Crystal & Space group & Method & Stiffness matrix element C33 [GPa] & Stiffness matrix element C44 [GPa] & Stiffness matrix element C66 [GPa] & experiment \\
\hline
zinc-blende GaAs & F-43m & r2SCAN+D3 & 120 & 61.9 & 61.9 & C44 = 59.4 GPa (at room temperature, on a single crystal) \\